crystal	symmetry	theory	volume [Å3/atom]	measured
ZrNiGe	#11	DFT (r2SCAN)	15.5	-
BaFeF4	#36	DFT (r2SCAN)	15.1	volume = 15.33 Å³/atom (diffraction)